crystal  symmetry  expt.  functional  remark  ΔE_f [eV atom⁻¹]
Sc₄AlGeN₂  P6̄m2, #187  -  r²SCAN  -  -1.34
VW₂MoSe₈  Imm2, #44  -  rev-vdW-DF2  -  -0.62
ZnCd₅Se₃Te₃  Pm, #6  -  LDA  doubtful: it includes the strain energy of another functional's geometry  -0.40
YbVO₂  Fd3̄m, #227  -  r²SCAN  -  -2.66
AgSnInSe3  Cmcm  -  PET-MAD-S 1.6+D3(BJ) (machine-learned potential)  -  -0.44
Ti₄AlCN₂  P6₃/mmc, #194  -  PET-MAD-S 1.6 (machine-learned potential)  -  -1.44
YCr2Ge2  I4/mmm  -  GGA-PBEsol  -  -0.41
Fe2O3  Pna21  formation enthalpy -797.9 kJ/mol, or -1.654 eV/atom (acid solution calorimetry)  r²SCAN+U  -  -1.67
Ba₂CuTaS₆  P3̄m1, #164  -  r²SCAN  -  -1.41
Pb₂CdSSe₂  Imm2, #44  -  GGA-PBEsol  -  -0.51
Au₆GeBi₂  P3̄m1, #164  -  GGA-PBEsol  -  0.02
Ca₅PdCd₄  P4/mmm, #123  -  r²SCAN  -  -0.42